Calculated properties

BLYP predicts that filled skutterudite EuOs₄Sb₁₂ has a magnetic moment of 0.4 μB/atom. Experimentally, it has a saturation moment per atom of 0.3529 μB (1.8 K, magnetisation). r²SCAN gives Ni₂Pd [Pnma] a Ni 3d partial density of states at the Fermi level per eV per Ni atom of 1.13 and a Pd 4d partial density of states at the Fermi level per eV per Pd atom of 0.56. r²SCAN predicts that Pd₅Bi₂Sb₂ [C2/m] has a number of electrons in occupied 5s states per Sb atom of 1.7, an EF-referenced center of mass of the occupied Sb 5s partial DOS of -9.62 eV, a number of electrons in occupied 5p states per Sb atom of 3.2 and an EF-referenced center of mass of the occupied Sb 5p partial DOS of -4.05 eV. r²SCAN predicts that RuBiAs [P21/c] has a magnitude of the Bi quadrupole coupling constant of 605 MHz, a highest zero-field quadrupole resonance frequency of the Bi nuclei of 98.7 MHz, a Vzz at the As nucleus of -14.5 ×10²¹ V/m², an arsenic electric field gradient (EFG) asymmetry parameter of 0.88, a magnitude of the As quadrupole coupling constant of 109 MHz and a highest zero-field quadrupole resonance frequency of the As nuclei of 61.2 MHz.